| crystal | symmetry | system | method | remark | result | lab value |
|---|---|---|---|---|---|---|
| MgLa2PbO6 | R-3 | - | r²SCAN | - | median energy of the optical transitions 8.091 eV | - |
| La2MgPd3Al4 | P-4m2 | - | r²SCAN | - | electrons per atom (filled shells, La 5d) 2.2; band centre from the Fermi level (filled shells, La 5d) -2.03 eV; electrons per atom (filled shells, La 4f) 0.1; band centre from the Fermi level (filled shells, La 4f) -1.59 eV; electrons per atom (filled shells, Pd 4d) 9.3; band centre from the Fermi level (filled shells, Pd 4d) -3.45 eV | - |
| BaMnGe | P4/nmm | ε_biax = -3% in the (100) plane, all other strains zero | r²SCAN+rVV10 | - | computed band gap 0.00 eV | - |
| SrAuInGa2 | Imm2 | - | r²SCAN | - | bulk modulus 64 GPa | - |
| Ti2CdN | Cmcm | - | PBEsol | - | lowest optical phonon at the zone centre (negative if imaginary) 46.93 cm⁻¹ | - |
| zircon ThGeO4 | - | - | r²SCAN | - | volume 14.4 Å³ per atom | volume = 14.24 Å³/atom (diffraction) |
| MgTiO3 | R32 | R32 order with 12% unlike pairs | MACE-MPA-0 (machine-learned potential) | - | transverse speed of sound in a polycrystal 3.298 km/s; elastic Debye temperature 492.7 K | MgTiO3 (R-3): Debye temperature = 687 K (from elastic constants, from the density and sound velocities measured by Liebermann); MgTiO3 (ilmenite structure, R-3): transverse speed of sound = 4.49 km/s (polycrystal) |
| tetragonal Nb3B2(110) deposited on cubic TaN(100) | - | - | r²SCAN+rVV10 | - | work of separation 4.00 J/m²; shortest distance across 2.17 Å; contact potential 1.75 eV | - |
| LiNi4O8 | C2/m | - | r²SCAN+U | - | largest atomic moment 0.96 μB; magnetisation 0.09 T; lead of parallel spins over the best other order 4 meV per magnetic atom | - |
| BaCdGeS4 | Fdd2 | - | r²SCAN+rVV10 | - | nearest neighbours (Ge–S) 2.20 Å; nearest neighbours (Cd–S) 2.46 Å; nearest neighbours (Ba–S) 3.18 Å | - |
| zinc-blende GaAs | F-43m | Se on As's site next to Sn on Ga's site | r²SCAN | - | lowest energy found relative to the nearest pair (charge +2, 4.7 Å apart) -0.23 eV | - |
| HoFe2Si2 | I4/mmm | - | r²SCAN, from the Fermi surface | - | mean plasma frequency 3.98 eV | - |
| C8H14ClNO | P21 | - | r²SCAN+rVV10 | - | mean electron effective mass 3.50 electron masses | - |
| Ti6Mn5Fe | Immm | - | r²SCAN | - | plasma frequency 4.45 eV; rms Fermi velocity 3.51 ×10⁵ m/s; resistivity times mean free path 9.56 ×10⁻¹⁶ Ω m²; lowest plasma frequency 4.27 eV; highest plasma frequency 4.63 eV; resistivity times mean free path along best axis 8.36 ×10⁻¹⁶ Ω m² | - |
| CaZrPd6 | P4/mmm | - | r²SCAN | - | volume 16.6 Å³ per atom | - |
| B2 ScPt | Pm-3m | (110) surface, 13.8 Å film | r²SCAN | - | mean distance to the nearest neighbour 2.776 Å; distance between the film's outermost nuclei 11.67 Å; shortest distance between two atoms 2.678 Å | - |
| MgV4AlC2 | P-6m2 | - | r²SCAN | - | absorption of a small sphere in water (400 to 700 nm) 14 μm²/μm³; absorption of a small sphere in water (700 to 1350 nm) 6.0 μm²/μm³ | - |
| tetragonal SrTiO3 | - | interstitial Ge diffusion, charge state +4 | HSE06 | - | migration barrier (in all three dimensions) 0.91 eV | - |
| Gd2H4Te | R-3m | - | r²SCAN shifted to the HSE06 gap | - | refractive index at long wavelengths 2.81; electronic permittivity 7.88; refractive index at 589 nm 3.17; birefringence at long wavelengths 0.036; birefringence at 589 nm 0.005; onset of direct absorption at 1 per μm 2.42 eV | - |
| Ag2B2SeS3 | C2 | N substitutional on Se, growth conditions giving the lowest defect formation energy | r²SCAN with HSE06 band edges | - | formation energy with Fermi level in mid gap 2.04 eV | - |
| Cu2RuS3 | I4/mmm | - | r²SCAN+rVV10 | the magnetic order is undecided | net magnetic moment 0.00 μB per atom | - |
| Ni4Ir3 | I4/mmm | - | r²SCAN | - | net magnetic moment 0.00 μB per atom | - |
| Ca2PdAuAs2 | P-6m2 | - | r²SCAN | - | bulk modulus 72 GPa | - |
| Hg3ZnS4 | P-43m | S-site vacancy | r²SCAN+rVV10 with HSE06 band edges | - | transition level above valence band (+2/0) 0.67 eV; transition level below conduction band (+2/0) 0.38 eV | - |
| In4PAs2Sb | P-42m | - | PBEsol | - | bulk modulus 54 GPa | - |
| half-Heusler LuPdBi | F-43m | - | HSEsol | - | lowest optical phonon at the zone centre (negative if imaginary) 121.0 cm⁻¹ | - |
| BaMnSn2F8 | P-1 | - | r²SCAN+U+rVV10 | - | electron mass within layers 0.82 m_e; electron density of states mass 1.4 m_e; effective density of conduction states at 300 K 4e+19 per cm³; distance to the next conduction band of its spin 0.06 eV; hole mass 18 m_e; hole mass within layers 30 m_e | - |
| NaAg2ScCl6 | R3 | - | r²SCAN | - | computed smallest direct gap 3.121 eV | - |
| Li6OsO6 | R-3 | - | r²SCAN | - | Curie Weiss temperature 95 K | - |
| BaPtP2O7 | C2/c | - | HSE06 | - | computed least direct gap 4.28 eV; computed band gap with spin-orbit coupling 4.14 eV | - |
| Ba4PN | P2/m | - | PBEsol | - | lowest optical phonon at the zone centre (negative if imaginary) 35.79 cm⁻¹ | - |
| Cs2CdZrS4 | Fddd | - | r²SCAN+rVV10 | - | energy above hull 77 meV/atom; cohesive energy 4.10 eV/atom; density 3.69 g/cm³ | - |